1. rhombohedral BeCd<sub>6</sub>S<sub>3</sub>Te<sub>4</sub> in R3m, No. 160: HSE06 calculated smallest valence-to-conduction band gap at the same k-point 0.948 eV
2. Zr<sub>2</sub>La<sub>2</sub>O<sub>7</sub> pyrochlore: r²SCANh E<sub>form</sub> -3.84 eV atom⁻¹; vs experiment: formation enthalpy -4102 kJ/mol (powder, 298 K, high-temperature oxide melt drop solution calorimetry)
3. zincblende GaN in F-43m, No. 216, +1.5% uniaxial strain along [111]: LDA atomic volume 11.3 Å³/atom; vs experiment: unstrained GaN (P63mc): volume 11.52 Å³/atom (diffraction)
4. BaSn3S4 in Pm: r²SCAN+rVV10 ρ 4.89 g/cm3, energy relative to competing phases 43 meV/atom, E<sub>coh</sub> per atom 4.11 eV atom⁻¹
5. cubic ordered AlSb<sub>0.75</sub>As<sub>0.25</sub> in P-43m, No. 215, antimony-site carbon, in the growth that favours it most: r²SCAN+rVV10 with HSE06 band edges defect formation enthalpy with the Fermi energy at midgap 1.35 eV
6. tetragonal Zn<sub>5</sub>Au<sub>4</sub>Ir in P4/mmm, No. 123, (100)-oriented surface, terminated by Au (out of IrAu<sub>4</sub>) over 5 Zn: r2SCAN vacuum work function 4.19 eV
7. orthorhombic La<sub>4</sub>N<sub>2</sub>S<sub>3</sub> in Pnnm, No. 58, electrons: r²SCAN+SOC (S²σ/τ)_max at T = 300 K 5.3 ×10¹⁰ W/(m K² s), (S²σ/τ)_max at T = 600 K 15 ×10¹⁰ W/(m K² s), (S²σ/τ)_max at T = 900 K 23 ×10¹⁰ W/(m K² s)
8. tetragonal In<sub>2</sub>GeTe in I-42d, No. 122, (110)-oriented surface: r2SCAN surface ionization energy 4.81 eV